{"formula": "Hf5Ti3Ge4O24", "sg": "C2", "xc": "PBE0", "calculated Eg [eV]": 5.28}
{"formula": "LiF (lithium fluoride)", "case": "+1.5% uniaxial strain along [001]", "xc": "HSE06@PBE", "calculated Eg [eV]": 11.31, "experiment": "unstrained LiF (Fm-3m): band gap 13.7 eV (single crystal, direct)"}
{"formula": "AsB₂Sb", "sg": "R3m", "case": "at 8 GPa", "xc": "GW (G0W0@PBE)", "calculated Eg [eV]": 1.03}
{"formula": "galena (PbS)", "sg": "Fm-3m", "xc": "GW (G0W0@PBE)", "calculated Eg [eV]": 0.76, "experiment": "band gap 0.42 eV (300 K)"}
{"formula": "LiPtH3", "sg": "Pm-3m", "xc": "r2SCAN", "calculated Eg [eV]": 0.00}
{"formula": "BiGaTeZn", "sg": "R3m", "xc": "HSE06", "calculated Eg [eV]": 0.14}
{"formula": "LuAlO₃ (LuAP)", "sg": "Imma", "xc": "HSE06", "calculated Eg [eV]": 6.25}
{"formula": "Cs₂F₄MoO₂", "sg": "Cm", "xc": "DD-r²SCANH with spin-orbit coupling", "calculated Eg [eV]": 7.60}
{"formula": "O3-NaO₂Rh", "case": "+1% biaxial strain in the (0001) plane", "xc": "PBE", "calculated Eg [eV]": 1.12, "experiment": "unstrained NaO2Rh (R-3m): band gap 1.8 eV (298 K, UV-vis diffuse reflectance)"}
{"formula": "O₆Po₂Th", "sg": "Immm", "xc": "HSE06", "calculated Eg [eV]": 3.49}
{"formula": "Al₃Ba₄BiKZn₂", "sg": "Amm2", "xc": "r2SCAN", "calculated Eg [eV]": 0.00}
{"formula": "SnCl2", "sg": "Pmn21", "xc": "r²SCAN+rVV10", "calculated Eg [eV]": 3.24, "experiment": "SnCl2 (Pnma): band gap 3.9 eV (300 K, diffuse reflectance)"}
{"formula": "MnOSbSm", "sg": "P4/nmm", "xc": "HSE06", "remark": "4f levels left out", "calculated Eg [eV]": 1.01}
{"formula": "aluminium cyclohexaphosphate (aluminum metaphosphate)", "xc": "DD-r²SCANH", "calculated Eg [eV]": 11.03}
{"formula": "CdMgSe₂", "sg": "P3m1", "xc": "PBE", "calculated Eg [eV]": 1.42}
{"formula": "Na3As-type sodium phosphide", "xc": "r2SCAN", "calculated Eg [eV]": 0.96}